DFT results

DFT-r2SCAN run on Mg-Ir-Pt-Zn compound MgIr3Pt2Zn4 (P4/mmm) finished: V/N = 14 Å3/atom
optB86b-vdW run on CaSeO2 (P-1) finished: V/N = 16 Å3/atom
r2SCAN+rVV10 run on rubidium thallium telluride (RbTlTe3) (Cm) finished: V/N = 36 Å3/atom
DFT-r2SCAN run on Ni-Al compound NiAl12 (I4/mmm) finished: V/N = 15 Å3/atom
DFT-PBEsol run on CuAu-ordered Ga2SbAs finished: V/N = 26 Å3/atom
DFT-PBE run on zinc-blende gallium arsenide, (001)-plane biaxial strain: +4.5% finished: V/N = 25 Å3/atom [lab value: unstrained GaAs (F-43m): volume 22.59 Å³/atom (diffraction)]
r2SCAN+D4 run on N4O9 (Amm2) finished: V/N = 15 Å3/atom
MEAM (force field) run on B2 MgY (Pm-3m), uniaxial strain ε = +0.8% along [110] finished: V/N = 27 Å3/atom [lab value: unstrained MgY (Pm-3m): volume 27.20 Å³/atom (diffraction)]
DFT-PBEsol run on indium manganese oxide (InMnO3) (P63/mmc) (remark: not the ground state) finished: V/N = 12 Å3/atom
BLYP run on cubic boron arsenide finished: V/N = 15 Å3/atom [lab value: volume 13.63 Å³/atom (diffraction)]
DFT-HSE06 run on Ba2LuNbO6 (I4/m) finished: V/N = 15 Å3/atom
DFT-PBEsol run on tungsten aluminum carbide (WAlC2) (P3m1) finished: V/N = 13 Å3/atom